First-principles data

chalcopyrite copper gallium ditelluride by r²SCAN -> mean sound velocity (Debye average) 2.41 km s⁻¹, highest acoustic velocity v_max over all propagation directions 4.22 km s⁻¹, minimum sound velocity over all directions 1.76 km s⁻¹, longitudinal acoustic impedance of the polycrystalline aggregate 23.3 MRayl, Cahill minimum thermal conductivity κ_min at 300 K 0.49 W/(m·K); vs experiment: mean speed of sound = 2.312 km/s (Debye average of the speeds of sound)
GdIn₃₁O₄₈ (R-3, no. 148) by r²SCAN -> mean sound velocity (Debye average) 3.36 km s⁻¹, highest acoustic velocity v_max over all propagation directions 6.00 km s⁻¹, minimum sound velocity over all directions 2.96 km s⁻¹, longitudinal acoustic impedance of the polycrystalline aggregate 42.2 MRayl, Cahill minimum thermal conductivity κ_min at 300 K 1.03 W/(m·K)